Ba4Co2S4I5 (I4/m) was studied in r²SCAN+rVV10, where its total spin mag. moment incl. SO coupling equals 1.00 μB per formula unit.
Within r2SCAN, alpha-PbO2-type germanium(IV) oxide is found to have an ε∞ of 4.11, an ionic dielectric constant ε_ion of 8.90, a refractive index n of 2.03, a Δn of 0.045, a below-bandgap Fresnel reflectance of 0.115 and a high-frequency polarizability α∞ of 3.32 Å³ per formula unit. In experiments on GeO2 (P42/mnm), the electronic permittivity is 4.1 (in the basal plane). In experiments on GeO2 (amorphous), the refractive index is 1.607 (at 589 nm). In experiments on GeO2 (hexagonal, P3121), the size of the birefringence is 0.04.
C8H9NO2S (#2) was studied in r²SCAN+rVV10, where its elastic tensor component C24 equals 1.9 GPa, its elastic tensor component C25 equals 4.0 GPa, its elastic tensor component C26 equals 1.2 GPa, its elastic tensor component C34 equals -5.0 GPa, its elastic tensor component C35 equals 7.4 GPa and its elastic tensor component C36 equals -1.2 GPa.
Within r2SCAN, Ba2Pd6AgGe (C2/m) is found to have an elastic tensor component C46 of -4.9 GPa.
BiZnMg (#164) was studied in r²SCAN+rVV10, where its volumetric mass density equals 6.04 g/cm³, its E_compound − E_competing phases equals 165 meV per atom, its cohesive energy (E_coh) equals 2.02 eV per atom and its electronic density of states at the Fermi level N(EF) equals 0.10 per eV per atom.
Within r2SCAN, RhNi2W (#62) is found to have an unscreened Drude plasma energy of 3.26 eV, a lowest bare plasma energy over all polarisations of 2.54 eV, a lowest bulk plasmon energy of 14.87 eV, a solar-weighted absorptance of an optically thick sample of 38 %, a luminous transmittance of a 10 nm thick film of 10 % and a hyperbolic spectral bandwidth Δ(ħω) of 0.00 eV.
A P-on-C substitution (P_C) in Sc4C2SSe (#187) (1 in 8) was studied in BLYP (remark: doubtful: it includes the strain energy of another functional's geometry), where its substitutional energy equals -0.94 eV.
In2Cs2O3 (#155) was studied in DD-r²SCANH with spin-orbit coupling, where its DD-r²SCANH Eg(min. direct) − Eg(fundamental) equals 0.00 eV.
Within r2SCAN, ordered TiGa0.2Al0.8 (#123) is found to have a real part of the dielectric function at 633 nm of 1.7 and an imaginary relative permittivity (2nk) at 633 nm of 17.
Within HSE06, Re2Pm5O12 (#12) (remark: 4f moments left out) is found to have a size of the largest magnetic moment inside any rhenium atomic sphere of 0.81 Bohr magnetons and a size of the largest magnetic moment inside any oxygen atomic sphere of 0.11 Bohr magnetons.
Within HSE06, Pb2Ge2PAs3 (#5) (remark: doubtful) is found to have a theoretical energy gap of 0.29 eV.
cubic Hf3N4 (I-43d) (-1.5% biaxial strain in the (110) plane) was studied in DD-r²SCANH+SOC, where its theoretical direct gap Eg,dir equals 1.810 eV. As measured, unstrained Hf3N4 (I-43d) has a band gap of 2.05 eV (soft X-ray absorption and emission spectroscopy).